DFT results

cadmium mercury telluride CdHgTe₂ [P4̄m2, No. 115]
functional: PBEsol
atomic volume: 34.4 Å³ per atom

cubic calcium fluoride
functional: LDA
atomic volume: 12.9 Å³ per atom
measured: volume 13.50 Å³/atom (100 K, diffraction)

Sr₄SeO₃ [Pm3̄m, No. 221]
functional: PBE
atomic volume: 21.7 Å³ per atom

KNa₂NbSbO₂(PO₄)₃ [Cc, No. 9]
functional: r2SCAN
atomic volume: 12.6 Å³ per atom